First-principles data

crystal & space group & system & theory & remark & result & measured \\
\hline
Ti$_6$NbNi$_5$ & Cmmm & - & r²SCAN & - & worst-axis ρ$_{0λ}$ 17.5 ×10⁻¹⁶ Ω m² & - \\
V7Al45 & C2/m & - & r²SCAN & - & V/N 15.8 Å³ per atom & - \\
HfZrO$_4$ & Pc & La-W pair (La$_{\mathrm{Hf}}$–W$_{\mathrm{Hf}}$), ordered alloy & HSE06 & - & metastable ε(2-/3-) − E$_v$ 5.04 eV; metastable E$_c$ − ε(2-/3-) 0.54 eV & - \\
amorphous La0.5Ta0.5O1.22N0.52 on 4H-SiC & - & - & r2SCAN with hybrid band edges & a learned potential made the glass & valence-edge offset (hole barrier) 1.025 eV & - \\
orthorhombic Sb$_2$Se$_3$ & - & Sb–Se antisite pair, charge: 0 & r2SCAN+rVV10 & - & defect formation energy E$_{form}$ of a closely spaced antisite pair 2.06 eV & - \\
monoclinic NiP2 & C2/c & - & vdW-DF-cx & - & a 6.336 Å; cell length b 5.593 Å; lattice parameter c 5.601 Å; lattice parameter β 119.74 deg & a = 6.374, b = 5.616, c = 5.629 Å (single crystal, 100 K, single-crystal X-ray diffraction, on the paper's own axes) \\
ZrAgGa & Amm2 & - & PBEsol & - & density of states N(E) averaged over approximately E$_F$ ± 0.4 eV 0.619 states/eV per atom; shear modulus (VRH average) 60.90 GPa; Young's modulus (Voigt–Reuss–Hill average) 157.0 GPa; maximum phonon frequency at Γ (simulation cell) 221.8 cm-1; direction-averaged ω$_p$ 4.145 eV; mean ρ$_0$ × λ over crystal directions 12.18 10⁻¹⁶ Ω m² & - \\
Rh$_5$Ge$_7$ & I4mm & - & r²SCAN & - & formation energy per atom -0.40 eV/atom & - \\
C$_{18}$H$_{22}$NiO$_{14}$ & P$\bar{1}$ & - & r2SCAN+rVV10 & - & theoretical smallest direct gap 3.10 eV & - \\
CrIr$_4$CuGa$_2$ & P4/mmm & - & r²SCAN & - & theoretical electronic band gap 0.00 eV & - \\
CuCdF$_4$ & I4/mcm & - & r²SCAN & - & total magnetic moment per atom 0.00 μ_B/atom & - \\
NbV$_2$C$_2$ & R$\bar{3}$m & - & r²SCAN & - & G 132 GPa; Young modulus 335 GPa & - \\
Ti$_3$VMo$_4$ & Immm & - & r²SCAN & - & EFG V$_{zz}$ (V) -2.39 ×10²¹ V/m²; EFG asymmetry parameter η at the V site 0.24; absolute value of eQV_zz/h at the vanadium nucleus 3.01 MHz; highest NQR transition frequency for V 0.640 MHz & - \\
Tl$_2$Ag$_2$TeS$_4$ & C2/m & - & r²SCAN & - & density-of-states mass of conduction electrons 0.31 mₑ; conduction-band effective DOS at 300 K 4.3e+18 cm^-3; energy separation between the two lowest conduction bands 1.25 eV; valence-band hole effective mass 1.2 mₑ; hole density-of-states effective mass 2.8 mₑ; effective valence band density of states (300 K) 1.2e+20 cm^-3 & - \\
a-(Nb$_2$O$_5$)$_{0.504}$(TiO$_2$)$_{0.301}$(PbO)$_{0.195}$ & - & - & r2SCAN+rVV10 & a learned potential made the glass & Cahill-Watson-Pohl minimum thermal conductivity at T = 300 K 0.79 W/(m K); glass-limit thermal conductivity from Cahill's formula for T ≫ Θ$_D$ 0.85 W/(m K); longitudinal sound velocity v$_l$ 4.40 km/s; transverse speed of sound 2.39 km/s & - \\
Y2NiMnO6 & P21/c & - & r2SCAN+U & - & total magnetic moment per atom 0.50 μ_B/atom & saturation moment per atom 0.485 μB (polycrystal, magnetisation at 5 K and 5 T) \\
MgRuSn$_4$ & I4/mcm & holes & r2SCAN+SOC & The undoped crystal's own electrons and holes change the coefficient by 10 μV/K or more up to 10²¹ per cm³ at 300 K, up to 10²¹ at 600 K and up to 10²¹ at 900 K, and the second set's often at heavier doping and lower temperature too. Those values, of which some even have their sign reversed, hang on the overlap, and on giving electrons and holes the same relaxation time. HSE06 gives these bands no gap & max. power factor/τ (T = 300 K) 2.6 ×10¹⁰ W/(m K² s); max. power factor/τ (T = 600 K) 3.5 ×10¹⁰ W/(m K² s); max. power factor/τ (T = 900 K) 3.9 ×10¹⁰ W/(m K² s) & - \\
Fe$_6$Co & I4/mmm & - & r²SCAN & metallic, and in good metals electrons carry most of the heat & B/G 2.36; longitudinal speed of sound 5.97 km/s; shear sound velocity 3.10 km/s; average elastic wave velocity v$_m$ 3.47 km/s; T$_D$ 457 K; minimum lattice thermal conductivity 1.3 W/(m K) & - \\
CaAgSF & P4/nmm & - & r²SCAN & - & Ca–F nearest-neighbor distance 2.35 Å; Ag–S nearest-neighbor distance 2.69 Å & - \\
TaCo$_3$B$_2$ & Imma & - & r²SCAN & - & Ta 5d projected DOS at the Fermi level (states/eV per Ta atom) 0.56; Co 3d projected DOS at the Fermi level (states/eV per Co atom) 0.62; B 2p projected DOS at the Fermi level (states/eV per B atom) 0.16 & - \\
CaLa5P6 & C2/m & - & r2SCAN+rVV10 & - & Ca 3d projected DOS at the Fermi level (states/eV per Ca atom) 0.19; La 5d projected DOS at the Fermi level (states/eV per La atom) 0.16; La 4f projected DOS at the Fermi level (states/eV per La atom) 0.12; P 3p projected DOS at the Fermi level (states/eV per P atom) 0.92 & - \\
Bi$_4$MnSe$_7$ & C2/m & - & r2SCAN+rVV10 & - & total magnetic moment per atom 0.00 μ_B/atom & - \\
BaPtSi$_3$ & I4mm & - & r²SCAN & - & theoretical band gap in the presence of spin-orbit coupling 0.00 eV & band gap 0 eV (BaNiSn3 type, a metal, no gap) \\
Co$_7$Ge$_3$Si & P$\bar{6}$m2 & - & PBEsol & - & volumetric mass density 8.625 g/cm3; average distance from each atom to its closest neighbor 2.302 Å; a 3.891 Å; lattice parameter c 9.669 Å; mean first-shell distance ⟨R⟩ for the Co site 2.497 Å & - \\